Calculated properties

[DFT-HSE06] SiO2 (space group P2_12_12_1): calculated band gap = 7.5 eV; vs lab value: SiO2 (hexagonal, P3121): band gap 8.9 eV (direct)
[r2SCAN+rVV10] KHgAs (space group P6_3/mmc), elements: metals: energy of the cheapest swap of two unlike atoms = 1.40 eV
[DFT-HSE06] LiYSiO4 (space group P2_1/c): calculated band gap = 7.0 eV
[DFT-PBEsol] InSbO4 (space group I-4) (remark: doubtful: it relaxed to a cell whose proportions differ from the given one's by over 8%): formation energy = -1.2 eV/atom
[r2SCAN+rVV10] NaAcS2 (space group I4_1/amd): distance to the next valence band = 0.00 eV
[DFT-r2SCAN] LiHoGe (space group P-62m): interband ε2 (0.5 eV) = 13, interband ε2 (0.75 eV) = 8.2, interband ε2 (1 eV) = 10, interband ε2 (1.25 eV) = 13, interband ε2 (1.5 eV) = 16, interband ε2 (2 eV) = 22
[r2SCAN+rVV10] NaTl2InI4 (space group P2/m): mean electron effective mass = 0.31 m_e
[revPBE0] RbFeO6I (space group P312), at 10 GPa: net magnetic moment = 0.2 μB/atom
[DFT-PBEsol] Mo3W (space group Pm-3n), using the Ta3W cell parameters: electron-phonon coupling constant λ = 0.393, electrons' mean free path at 300 K = 5.652 nm
[DFT-r2SCAN] CaScH5 (space group C2/c): field gradient Vzz (Ca) = -1.47 ×10²¹ V/m², field gradient's asymmetry (Ca) = 1, quadrupole coupling size (Ca) = 1.45 MHz, highest NQR line (Ca) = 0.278 MHz, field gradient Vzz (Sc) = 3.22 ×10²¹ V/m², field gradient's asymmetry (Sc) = 0.21
[r2SCAN+U] Fr2RbFeF6 (space group Fm-3m): Curie Weiss temperature = -1.0 K
[a hybrid's calculation of manganese's light (HSE06 ΔSCF on r2SCAN+U's structure, scaled to measurement)] Ba2SrMgTa2O9 (space group P6_3/mmc): energy of Mn²⁺'s emission = 1.62 eV
[r2SCAN+rVV10] BaSr2AgCl8 (space group P-1): net magnetic moment = 0.0 μB/atom
[MACE-MPA-0 (machine-learned potential)] HfZr2NbS8 (space group C222): formation energy = -1.3 eV/atom
[DFT-r2SCAN] Hf5S8 (0001) (space group R-3m), top layer 4 S, then 4 Hf: work function = 5.1 eV
[DFT-r2SCAN] Sr2ScTiO6 (space group C2/m): field gradient Vzz (Sr) = -1.44 ×10²¹ V/m², field gradient's asymmetry (Sr) = 0.39, quadrupole coupling size (Sr) = 10.6 MHz, highest NQR line (Sr) = 1.75 MHz, field gradient Vzz (Sc) = -0.27 ×10²¹ V/m², field gradient's asymmetry (Sc) = 0.41